{"compound": "Pb2SeI2", "space_group": "R-3m", "method": "r2SCAN+rVV10", "ε_s": 35.0}
{"compound": "alpha-Pt2Si", "method": "PBEsol", "formation enthalpy [eV/atom]": -0.75, "experiment": "formation enthalpy = -190 kJ/mol (298.15 K, calorimetry)"}
{"compound": "NaBaPb3", "space_group": "I4mm", "method": "r2SCAN", "formation enthalpy [eV/atom]": -0.38}
{"compound": "WS2, doped with 10^20.28 cm⁻³ Nb, grown at 900 °C with anion share 0", "method": "HSE06 defect energies with mass action", "log10 of the hole concentration in cm⁻³": 19.57, "log₁₀ of the charge carried by compensating defects in e per cm³": 12.07, "chemical potential excess over saturation [eV]": 0.148}
{"compound": "tetragonal rutile SnO2", "method": "PBE", "elastic stiffness constant C33 [GPa]": 349.2, "elastic stiffness constant C44 [GPa]": 83.73, "Poisson's ratio from the Hill-averaged bulk and shear moduli": 0.280, "experiment": "C33 = 449.6 GPa (single crystal), C44 = 103.1 GPa (cassiterite (rutile structure), 298 K), Poisson's ratio = 0.294 (rutile, 298 K, Hill average from single-crystal constants, ultrasonic pulse)"}
{"compound": "GeC", "space_group": "R-3m", "system": "+1.2% biaxial strain in the (0001) plane", "method": "PBEsol", "bulk modulus K [GPa]": 148}
{"compound": "ordered Mg0.5Zn0.5O", "space_group": "R-3m", "system": "+4.5% biaxial strain in the (0001) plane", "method": "rigid-ion Morse (force field)", "strain energy per atom [meV per atom]": 38.57, "average of the two in-plane principal stresses (tension taken as positive) [GPa]": 13.70}
{"compound": "ZrNbSi", "space_group": "I4/mmm", "method": "PBE", "volume [Å^3/atom]": 18.2}